[r²SCAN] CaGeN in P4/nmm, No. 129, uniaxial strain ε = +1% along [001]: volume per atom = 16 Å^3/atom
[LDA] SiBiSe3 in P-31m, No. 162: volume per atom = 26 Å^3/atom
[r2SCAN+U+rVV10] Fr3V2Br9 in P63/mmc: volume per atom = 34 Å^3/atom
[r2SCAN+rVV10] TiGe2N4 in R-3, No. 148: volume per atom = 13 Å^3/atom
[r²SCAN] YCo9Ge4 in I4/mcm, No. 140: volume per atom = 13 Å^3/atom
[PET-OMat-S (machine-learned potential)] Fe6TlGe in P4/mmm, No. 123: volume per atom = 13 Å^3/atom
[r²SCAN] YPd15Sn4 in P4/mmm, No. 123: volume per atom = 16 Å^3/atom
[r²SCAN] TmPdSn in P-62m, No. 189: volume per atom = 21 Å^3/atom
[r2SCAN+rVV10] TmBO3 in Ama2: volume per atom = 11 Å^3/atom; vs lab value: TmBO3 (P63/mcm): volume 10.88 Å³/atom (diffraction)
[r²SCAN] La2MnAgAs2O2 in P-4m2, No. 115: volume per atom = 20 Å^3/atom
[r²SCAN] BaAgZr2F11 in I4_1/a, No. 88: volume per atom = 14 Å^3/atom
[GGA-PBEsol] V2Mn2FeAl in Cmcm: volume per atom = 12 Å^3/atom
[r2SCAN+U] Rb2BaNp2O7 in I4/mmm, No. 139: volume per atom = 18 Å^3/atom
[GGA-PBEsol] Ta2WSiC4 in P3m1, No. 156: volume per atom = 13 Å^3/atom
[r²SCAN] ordered Sc5Ge1.5Si1.5 in P-62m, No. 189: volume per atom = 20 Å^3/atom
[r2SCAN+rVV10] BaBiCuSe3 in P2_1/m, No. 11: volume per atom = 28 Å^3/atom